First-principles data

## NaBa<sub>7</sub>Sr<sub>8</sub>(O<sub>2</sub>)<sub>16</sub> [P1, No. 1]
r2SCAN0 results
volume: 15.3 Å³ per atom

## Rb<sub>2</sub>Hg<sub>2</sub>TeSe [C2/m, No. 12]
optPBE-vdW results
volume: 43.8 Å³ per atom

## CuAl [Pm, No. 6]
r2SCAN results
volume: 13.2 Å³ per atom
experiment: CuAl (C2/m): volume = 14.03 Å³/atom (diffraction)

## Li<sub>2</sub>Y<sub>2</sub>Ge<sub>2</sub>Mo<sub>9</sub>O<sub>24</sub> [R3m, No. 160]
r2SCAN+rVV10 results
volume: 12.1 Å³ per atom

## Ti6CrSb2 [Amm2], at 3 GPa
PBEsol results
volume: 16.8 Å³ per atom

## Al<sub>3</sub>GaC<sub>2</sub>O<sub>2</sub> [Fmm2, No. 42], under uniaxial strain of -1.6% in the [010] direction
SCAN+rVV10 results
volume: 11.2 Å³ per atom

## Ag<sub>2</sub>CuAl<sub>3</sub> [Cmmm, No. 65]
mBEEF results
volume: 15.1 Å³ per atom

## KSr2InBr6 [R3]
HSE06 results
volume: 39.6 Å³ per atom

## PdGeSi [I4mm]
LAK results
volume: 16.4 Å³ per atom

## LaNiPdSnSb [P4/nmm, No. 129]
r2SCAN results
volume: 21.2 Å³ per atom

## NiAs-type niobium monosulfide, -1.5% (10-10) biaxial strain
r2SCAN results
volume: 15.4 Å³ per atom
experiment: unstrained NbS (P63/mmc): volume = 15.42 Å³/atom (diffraction)

## α-Co<sub>3</sub>Sn<sub>2</sub>
r2SCAN results
volume: 15.3 Å³ per atom

## Sr<sub>2</sub>NiAuP<sub>2</sub> [P-6m2, No. 187]
PET-OMat-S (machine-learned potential) results
volume: 22.0 Å³ per atom

## LuScV<sub>2</sub>O<sub>8</sub> [I-4, No. 82]
PBEsol results
volume: 10.8 Å³ per atom

## La<sub>2</sub>Ni<sub>3</sub>Si<sub>5</sub> [Ibam, No. 72]
r2SCAN results
volume: 16.3 Å³ per atom

## PdSn<sub>2</sub> [Fm-3m, No. 225]
PET-OMAD-S (machine-learned potential) results
volume: 22.3 Å³ per atom
experiment: PdSn2 (I41/acd): volume = 21.37 Å³/atom (diffraction)

## Y<sub>6</sub>NiGe<sub>2</sub> [P-62m, No. 189], +2% (10-10) biaxial strain
PET-OMAD-S (machine-learned potential) results
volume: 24.6 Å³ per atom

## C<sub>4</sub>H<sub>8</sub>MoNO<sub>3</sub>S<sub>2</sub> [P2<sub>1</sub>, No. 4]
r2SCAN+rVV10 results
volume: 11.4 Å³ per atom

## MgCd2S3 [P-3m1], +4.5% biaxial strain in the (0001) plane
r2SCAN+D3(BJ) results
volume: 20.1 Å³ per atom

## SrAu<sub>3</sub>In<sub>6</sub> [P2<sub>1</sub>/m, No. 11]
r2SCAN results
volume: 24.3 Å³ per atom

## VZn<sub>3</sub> [Pm-3m, No. 221]
r2SCAN results
volume: 13.5 Å³ per atom
experiment: volume = 14.24 Å³/atom (diffraction)

## SnGe2Si5 [Pmm2]
optB88-vdW results
volume: 23.6 Å³ per atom

## KBaSeCl [P4/mmm, No. 123]
PET-OMAD-S (machine-learned potential) results
volume: 33.5 Å³ per atom

## V<sub>2</sub>CrSi [P4<sub>2</sub>/mmc, No. 131]
r2SCAN results
volume: 12.3 Å³ per atom